SrFeAlO$_{4}$ (P6$_{3}$, #173) | r2SCAN+U | computed bandgap energy: 3.39 eV
CsScO$_{2}$ (Pna2$_{1}$, #33) | HSE06 | computed smallest valence-to-conduction band separation at the same k-point: 5.30 eV
Ra$_{2}$SiS$_{4}$ (P2$_{1}$/m, #11) | r2SCANh | computed smallest valence-to-conduction band separation at the same k-point: 4.36 eV | computed E$_{gap}$ with SO coupling: 4.35 eV | ρ: 4.97 g/cm3 | signed distance to the hull of all other phases (positive above): 5 meV/atom
K$_{5}$Hg$_{3}$ (P6$_{3}$/mcm, #193) | r2SCAN+rVV10 | formation energy per atom: -0.14 eV atom⁻¹
SO4Cl2 (C2) | vdW-DF3-opt2 | average volume per atom: 18.7 Å³/atom
TaMn (Pm$\bar{3}$m, #221), j: 1.0, double counting: fixed, kelvin: 600 | PBEsol+DMFT at 600 K with J = 1 eV and a fixed double counting | smaller of the magnetic-ion shares of the valence and conduction band edge states in DMFT, taken as 0 when no gap exists or a wide band sets it: 0.0 %
TiCoCu$_{2}$ (P4mm, #99) | EAM (force field) (remark: doubtful: it relaxed to a cell whose proportions differ from the given one's by over 8%; without LO-TO splitting) | top zone-centre optical mode: 261 cm^-1
PtIn$_{2}$ (Fm$\bar{3}$m, #225) | PET-OMAD-S (machine-learned potential) | polycrystalline longitudinal sound velocity: 3.509 km s⁻¹ | polycrystalline shear wave velocity: 1.565 km s⁻¹ | Debye temperature from elastic constants: 188.8 K
Ca$_{3}$Ti$_{2}$O$_{7}$ (Cmc2$_{1}$, #36) | at 0 K, r2SCAN+rVV10 | largest clamped electro-optic coefficient: 24.27 pm/V | constant-strain EO figure of merit n³r in the most favorable direction: 266.9 pm/V | largest clamped electro-optic figure of merit n³r/ε with ε along the field: 3.42 pm/V
TiNbGe$_{4}$ (F222, #22), (1 1 0) facet, 6.5 Å film | r2SCAN | average DOS within approximately ±0.2 eV of the Fermi level: 0.482 states/eV per atom
Cs$_{2}$NiTe$_{2}$ (P$\bar{1}$, #2) | r2SCAN | largest atomic magnetic moment: 1.18 μ_B | J$_{s}$: 0.00 T | energy by which FM order is favored over the best competing order: -28 meV per magnetic atom
ordered Mg$_{0.5}$Zn$_{0.5}$O (R3m, #160) | r2SCAN+rVV10 | computed minimum vertical band gap: 2.146 eV [measured: Mg0.5Zn0.5O (alloy, P63mc): band gap 4.5 eV (film)]
CsCl-type cobalt aluminide | r2SCAN | average DOS within approximately ±0.2 eV of the Fermi level: 0.354 states/eV per atom | average Fermi velocity: 3.271 10⁵ m/s | shear modulus (VRH average): 133.4 GPa | E$_{Hill}$: 326.8 GPa | single-crystal elastic constant C11: 329.5 GPa | single-crystal elastic constant C12: 132.3 GPa [measured: Young's modulus 294 GPa (B2)]
SrAgSb (P6$_{3}$/mmc, #194) | PBE | ρ: 6.04 g/cm3 | E$_{coh}$ per atom: 3.04 eV atom⁻¹ | Fermi-level density of states: 0.01 per eV per atom
Cs$_{3}$FeO$_{4}$ (P2$_{1}$2$_{1}$2$_{1}$, #19) | r2SCAN+U (remark: the magnetic order is undecided) | magnetic moment per atom: 0.38 μB/atom
Cu(OH)F (copper hydroxyfluoride) (Cc, #9) | r2SCAN+rVV10 | ρ: 4.21 g/cm3 | E$_{coh}$ per atom: 3.82 eV atom⁻¹
L12 ScPt3 (Pm-3m), +4.5% uniaxial strain along [001] | r2SCAN | wavenumber of the lowest-lying optical phonon at the Brillouin zone centre (negative if imaginary): 105.3 cm^-1 | phonon-limited basal-plane resistivity at 300 K: 19.93 μΩ cm | c-axis electron-phonon resistivity at 300 K: 19.82 μΩ cm | λ$_{e}$-ph: 0.385 | electron mean free path at 300 K: 7.320 nm
CuRh3 (Pm-3m) | PBE | average volume per atom: 13.8 Å³/atom
RbNi$_{2}$Se$_{3}$ (R$\bar{3}$m, #166) | r2SCAN | ε$_{∞}$: 12.47 | wavenumber of the softest optical phonon: 48 cm^-1 | highest Γ-point phonon frequency including LO–TO splitting: 293 cm^-1 | largest principal refractive index: 4.04 | average Born effective charge of Ni: 0.31 e
AlBN$_{2}$ (P3m1, #156), at 20 GPa | PBE | wavenumber of the lowest-lying optical phonon at the Brillouin zone centre (negative if imaginary): 146.6 cm^-1 | mean high-frequency relative permittivity: 4.736
K$_{2}$PdC$_{2}$ (P$\bar{3}$m1, #164), +1.5% uniaxial strain along [0001], other dimensions held | PBEsol | computed minimum vertical band gap: 1.429 eV [measured: unstrained K2PdC2 (P-3m1): smallest direct gap 2.55 eV (powder, diffuse reflectance)]
PrCoAs2 (P21/m) | r2SCAN | formation energy per atom: -0.89 eV atom⁻¹
Rb$_{2}$NaTaS$_{4}$ (Fddd, #70) | r2SCAN | ρ: 3.18 g/cm3 | signed distance to the hull of all other phases (positive above): 46 meV/atom | E$_{coh}$ per atom: 4.21 eV atom⁻¹
TiNbC$_{2}$ (P4/nmm, #129), 2 + 2 superlattice | PBE+SOC | average DOS within approximately ±0.4 eV of the Fermi level: 0.297 states/eV per atom
antifluorite sodium selenide, -0.5% biaxial strain in the (111) plane | PBEsol | wavenumber of the lowest-lying optical phonon at the Brillouin zone centre (negative if imaginary): 158.5 cm^-1 | orientation-averaged phonon thermal conductivity at 300 K: 4.430 W/mK | lattice thermal conductivity perpendicular to the c axis at 300 K: 4.449 W/mK | c-axis lattice thermal conductivity at 300 K: 4.392 W/mK | lattice thermal conductivity (κ$_{xx}$ + κ$_{yy}$ + κ$_{zz}$)/3 at 300 K with one isotope per element: 4.479 W/mK
Sb$_{2}$OS$_{2}$ (antimony oxysulfide) (P4/nmm, #129), 2D form, 2 layers | MACE-MPA-0+D3(BJ) (machine-learned potential) | cleavage energy E$_{cl}$: 0.67 J/m2
BaSi2O2N2 (Cmc21) | r2SCAN | average volume per atom: 13.3 Å³/atom [measured: BaSi2O2N2 (Pbcn): volume 13.27 Å³/atom (diffraction)]
IrPTe (Pca2$_{1}$, #29) | HSE06+D3 | average volume per atom: 17.7 Å³/atom
V$_{2}$MoO$_{8}$ (Pmmn, #59) | r2SCAN | ε$_{∞}$: 5.51 | wavenumber of the softest optical phonon: -104 cm^-1 | highest Γ-point phonon frequency including LO–TO splitting: 1088 cm^-1 | largest principal refractive index: 2.55 | maximum principal value of the vanadium Born effective charge tensor: 7.15 e
LiSrAs (P6$_{3}$/mmc, #194) | r2SCAN | ρ: 3.95 g/cm3 | signed distance to the hull of all other phases (positive above): -65 meV/atom | E$_{coh}$ per atom: 3.29 eV atom⁻¹
zinc blende gallium antimonide (F$\bar{4}$3m, #216), -2.4% biaxial strain in the (001) plane | r2SCAN | average volume per atom: 28.1 Å³/atom
Cs₂CeCl₆ (No. 164) | r2SCAN | formation energy per atom: -2.37 eV atom⁻¹ [measured: Cs2CeCl6 (phase not stated): formation enthalpy -1974.1 kJ/mol (298 K)]